DFT results

formula, symmetry, case, functional, remark, result, experiment
WSr₂O₄F₂, "P1̄, #2", "gap: HSE06, wavelength: 589, thickness: 500", "r2SCAN with independent particles and HSE06's gap, at long wavelengths", -, static refractive index in the independent-particle approximation 1.75; zero-frequency birefringence at the independent-particle level 0.026, -
Bi₂Ba, "P2₁/m, #11", -, r2SCAN+rVV10, -, heat of formation -0.8 eV per atom, -
LiCuFe2Se4, Pc, -, r2SCAN+rVV10, -, density ρ 4.76 g cm⁻³; signed distance to the hull of all other phases (positive above) 16 meV per atom; atomization energy per atom 3.84 eV per atom, -
SnY₃, "P6₃/mmc, #194", -, DFT (PBE), -, density ρ 5.61 g cm⁻³; signed distance to the hull of all other phases (positive above) 108 meV per atom; atomization energy per atom 4.34 eV per atom; DOS at EF 1.39 per eV per atom, -
wurtzite zinc selenide, -, -, DFT (PBEsol), -, density ρ 5.337 g cm⁻³; average distance from each atom to its closest neighbor 2.442 Å; length of lattice vector a 3.982 Å; cell parameter along the c axis 6.542 Å; average distance from the Se site to its 4 nearest neighbors 2.443 Å, "density 5.26 g/cm³ (wurtzite, 300 K), a = 4.003, c = 6.54 Å (single crystal)"
TaNF, "P2₁/c, #14", -, r2SCAN meta-GGA, -, computed bandgap 0.3 eV, -
Mn₇SiO₁₆, "P2/c, #13", -, r2SCAN+U, the magnetic order is undecided, magnetic moment 0.1 μB/atom, -
UAgRbS₃, "Cmcm, #63", -, r2SCAN meta-GGA, -, maximum atomic magnetic moment μ_max 1.95 μB; μ_0M_s 0.15 T, -
In₂Na, "P6₃/mmc, #194", -, PET-MAD-S 1.6 (machine-learned potential), -, bulk modulus B 32 GPa, -
YTiGe, I4/mmm, -, r2SCAN meta-GGA, -, cell volume per atom 21 Å3/atom, volume 20.85 Å³/atom (diffraction)
AgO, P21/c, -, r2SCAN meta-GGA, -, density ρ 7.60 g cm⁻³; signed distance to the hull of all other phases (positive above) -36 meV per atom; atomization energy per atom 3.01 eV per atom, density 7.44 g/cm³ (293 K)
ilmenite-type LiAsO3, R-3, "N substituting for O, 1 in 24", r2SCAN meta-GGA, -, total magnetization of the cell 1 μB; largest single-site spin moment (m_max) 0.615 μB, -